Calculated properties

Crystal; Space group; Case; Theory; Result; experimental value
trigonal Ge5Si; No. 156; +0.75% biaxial strain in the (11-20) plane; GGA-PBEsol; "minimum optical phonon frequency ω_min at the Γ point (imaginary modes negative) 55.45 1/cm; average κL at room temperature 35.50 W m⁻¹ K⁻¹; in-plane (⊥ c) lattice thermal conductivity at room temperature 39.06 W m⁻¹ K⁻¹; orientation-averaged phonon thermal conductivity at room temperature for isotopically pure material 39.79 W m⁻¹ K⁻¹"; -
L11 PtCu; R-3m; -; MACE-MPA-0 (machine-learned potential); minimum optical phonon frequency ω_min at the Γ point (imaginary modes negative) 100.8 1/cm; -
rock-salt NaCl; -; +0.75% biaxial strain in the (001) plane; optB88-vdW; minimum optical phonon frequency ω_min at the Γ point (imaginary modes negative) 166.2 1/cm; -
NaSnSi; P4/nmm; -; GGA-PBEsol; minimum optical phonon frequency ω_min at the Γ point (imaginary modes negative) 60.19 1/cm; -
cubic Ir2Sb; No. 225; -; GGA-PBE; minimum optical phonon frequency ω_min at the Γ point (imaginary modes negative) 146.8 1/cm; -
BaV2H2; P-3m1; -; GGA-PBEsol; minimum optical phonon frequency ω_min at the Γ point (imaginary modes negative) -244.0 1/cm; -
rhombohedral InScN2; No. 160; -; GGA-PBEsol; "minimum optical phonon frequency ω_min at the Γ point (imaginary modes negative) 106.1 1/cm; average ε∞ 7.105; n∞ (orientational average) 2.666"; -
trigonal GaInP2; No. 156; on the lattice of InGaAs2; LDA; minimum optical phonon frequency ω_min at the Γ point (imaginary modes negative) 69.68 1/cm; -
VNbCB; R3m; -; GGA-PBEsol; "minimum optical phonon frequency ω_min at the Γ point (imaginary modes negative) 211.8 1/cm; ab-plane electron-phonon resistivity at room temperature 36.55 μΩ cm; e-ph resistivity at room temperature (I ∥ c) 36.03 μΩ cm; EPC constant λ 0.725; average distance an electron travels between collisions at room temperature 3.423 nm"; -
Cr3Si-type Mo3Si; -; -; PET-OMat-S (machine-learned potential); minimum optical phonon frequency ω_min at the Γ point (imaginary modes negative) 132.3 1/cm; -
MgCdSe2; P3m1; on the lattice of MgCdS2; PET-MAD-S 1.6 (machine-learned potential); minimum optical phonon frequency ω_min at the Γ point (imaginary modes negative) 23.07 1/cm; -
tetragonal ZrTiHf2N4; No. 119; -; PET-MAD-S 1.6 (machine-learned potential); minimum optical phonon frequency ω_min at the Γ point (imaginary modes negative) 126.8 1/cm; -
rhombohedral BaTiO3; R3m; -; GGA-PBEsol; "minimum optical phonon frequency ω_min at the Γ point (imaginary modes negative) 168.9 1/cm; average κL at room temperature 5.512 W m⁻¹ K⁻¹; in-plane (⊥ c) lattice thermal conductivity at room temperature 5.759 W m⁻¹ K⁻¹; c-axis lattice thermal conductivity at room temperature 5.019 W m⁻¹ K⁻¹; orientation-averaged phonon thermal conductivity at room temperature for isotopically pure material 5.533 W m⁻¹ K⁻¹"; BaTiO3 (P4mm): thermal conductivity = 0.048 W/(cm K), or 4.8 W/(m K) (polycrystal, 300 K), thermal conductivity = 5.5 W/(m K) (in the basal plane, 300 K, steady state), thermal conductivity = 4 W/(m K) (along c, 300 K, steady state)
TaNbC2; P-3m1; -; GGA-PBE; minimum optical phonon frequency ω_min at the Γ point (imaginary modes negative) 73.79 1/cm; -
rhombohedral SiC; No. 166; +1.6% uniaxial strain along [11-20]; GGA-PBE; minimum optical phonon frequency ω_min at the Γ point (imaginary modes negative) 197.7 1/cm; -
orthorhombic Zr2PbBaO6; No. 65; -; LDA; minimum optical phonon frequency ω_min at the Γ point (imaginary modes negative) -106.2 1/cm; -